Computed values

- Rb5Gd2Sc3O10 [Cmcm]: an estimate of Ce³⁺'s light (r²SCAN+U ΔSCF and a learned potential's force constants, scaled to measurement) estimated Ce³⁺ 5d→4f emission energy 1.67 eV